Simulation summary

When cubic Cs2TlBiCl6 in No. 225 is calculated with r2SCAN+rVV10, the atomic volume is 36.2 Å³ per atom.
When trigonal Sc2OsCl2 in No. 164 is calculated with r2SCAN, the ρ is 5.67 g/cm³, the cohesive energy is 5.10 eV/atom and the Fermi-level density of states is 0.19 per eV per atom.
When orthorhombic AgBaScSe3 in No. 63 is calculated with r2SCAN+rVV10, the ρ is 5.81 g/cm³, the signed distance to the hull of all other phases (positive above) is 20 meV/atom and the cohesive energy is 4.62 eV/atom.
When rhombohedral Pd6Pt9P2 in No. 148 is calculated with r2SCAN, the fraction of incident solar radiation absorbed by a flat surface is 35 %, the negative of the ratio of the real to the imaginary part of the permittivity at 633 nm is 0.39, the optical reflectivity at a wavelength of 633 nm is 65 %, the T_vis (daylight, 10 nm thick film) is 20 %, the 633 nm reflectivity contrast between light polarizations is 2 points and the ωp,mid/ωp,max (principal values) is 0.99.
We ran a test of r2SCAN's magnetic order (no splitting calculated) on monoclinic Cu2UO2(PO4)2 in No. 12 and found that its average altermagnetic spin splitting (HSE06) is 0.000 eV.
We ran Boltzmann equation in r2SCAN on trigonal ordered Cd0.2Zn0.8S in No. 156 and found that its relative coherence contribution to the lattice thermal conductivity at 300 K (BTE, r2SCAN) is 2 %, its r2SCAN direction-averaged lattice thermal conductivity κL at 300 K is 10.93 W/(m·K), its κL,max/κL,min at 300 K (r2SCAN, BTE) is 1.55, its worst-direction phonon thermal conductivity kph at 300 K (Boltzmann transport, r2SCAN) is 8.00 W/(m·K) and its r2SCAN BTE mode-averaged phonon linewidth normalized by frequency at 300 K is 1.8 %.
We ran r2SCAN on orthorhombic K2CuAs in No. 63 and found that its ρ is 3.23 g/cm³ and its signed distance to the hull of all other phases (positive above) is -25 meV/atom.
We ran a thermal average over PBEsol's bands (fitted to HSE06's, with spin-orbit coupling) on Ga2SeS in P63mc (carriers: holes) and found that its valence-band conductivity effective mass based on HSE06 bands is 0.467 m0.
We ran r2SCAN on rock-salt magnesium oxide (applied [001]–[110] shear of +3%) and found that its effective mass of electrons is 0.37 m0.
When tetragonal YbClF in No. 129 is calculated with r2SCAN, the formation energy is -3.38 eV/atom.
Experimentally, Ti (P63/mmc) has a volume of 17.66 Å³/atom (diffraction). We ran revTPSS on ω-titanium and found that its atomic volume is 16.7 Å³ per atom.
When WMn8Ni in P4/m is calculated with r2SCAN, the ρ is 7.97 g/cm³, the cohesive energy is 3.82 eV/atom and the Fermi-level density of states is 0.63 per eV per atom.
When monoclinic Li6CuO2(O2)4 in No. 8 is calculated with PBE, the theoretical electronic band gap is 0.00 eV.
When rhombohedral aluminum carbide is calculated with PBEsol on HSE06 bands with spin–orbit coupling (remark: doubtful), the hole drift mobility μp (∥ c, T = 300 K) is 10.81 cm2/V·s.
We ran r2SCAN+rVV10 on tetragonal PdUO4 in No. 139 (non-spin-polarized) and found that its formation energy is -2.22 eV/atom.
We ran r2SCAN on orthorhombic lithium hexaboride in No. 65 and found that its formation energy is -0.18 eV/atom.
When RbNaCdSe2 in P3m1 is calculated with r2SCAN+rVV10, the ρ is 4.29 g/cm³, the signed distance to the hull of all other phases (positive above) is 22 meV/atom and the cohesive energy is 2.85 eV/atom.
Measurements on ZnIn2S4 (R3m) find a volume of 22.90 Å³/atom (diffraction). When rhombohedral ZIS in No. 166 (non-spin-polarized) is calculated with r2SCAN+rVV10, the atomic volume is 23.3 Å³ per atom.
We ran phonons alone in PBEsol, at 300 K on tetragonal Ni5InP in No. 123 and found that its electron mean free path λ (300 K) is 23.8 nm.
We ran r2SCAN on tetragonal CaMnO4 in No. 141 and found that its largest atomic magnetic moment is 0.80 μ_B and its energetic preference for ferromagnetism over the lowest-lying alternative ordering is 10.5 meV per magnetic atom.
We ran PBEsol on the point defect Li_i⁰ in rhombohedral PbCdSeTe in No. 160 (28-atom host supercell, chemical potentials taken from the elemental phases) (remark: doubtful) and found that its energy of formation is -0.66 eV.
When monoclinic copper(II) fluoride is calculated with HSE06, the theoretical electronic band gap is 4.70 eV.
When ZrPtSi in F-43m is calculated with LDA (remark: without LO-TO splitting), the top zone-centre optical mode is 269 cm⁻¹.
We ran r2SCAN+rVV10 on orthorhombic Rb2PdSb2 in No. 63 (non-spin-polarized) and found that its ρ is 4.73 g/cm³, its cohesive energy is 2.78 eV/atom and its Fermi-level density of states is 0.418 per eV per atom.
We ran r2SCAN on monoclinic Rb3ReN3 in No. 12 and found that its ρ is 5.26 g/cm³, its signed distance to the hull of all other phases (positive above) is -22 meV/atom and its cohesive energy is 3.88 eV/atom.
We ran r2SCAN on rhombohedral Mg3MoO6 in No. 146 and found that its formation energy is -2.64 eV/atom.
We ran HSE06 on AgAl3As2Se2 in P-4m2 and found that its theoretical electronic band gap is 2.07 eV.
When monoclinic Mg2GeSiN4 in No. 4 ((010)-plane biaxial strain: +1%, cell clamped out of plane) is calculated with PBEsol, the theoretical electronic band gap is 3.23 eV.
We ran r2SCAN on tetragonal La2Pd2In in No. 127 and found that its net magnetic moment μ is 0.00 μB per atom.
We ran PBEsol on orthorhombic Ta2CSi in No. 25 (lattice parameters set to W2CSi values) and found that its electronic density of states near the Fermi level (within about 0.2 eV) is 0.579 states/eV per atom, its mean Fermi speed is 3.639 10⁵ m/s, its directionally averaged bare plasma frequency is 4.547 eV and its direction-averaged ρλ is 10.18 10⁻¹⁶ Ω m².
Experiment gives unstrained LaSe (Fm-3m) a volume of 27.82 Å³/atom (diffraction). When rock-salt LaSe in Fm-3m (+1% biaxial strain in the (001) plane) is calculated with PBEsol, the atomic volume is 27.8 Å³ per atom.
When tetragonal RbFeVS4 in No. 82 is calculated with r2SCAN, the atomic volume is 26.0 Å³ per atom.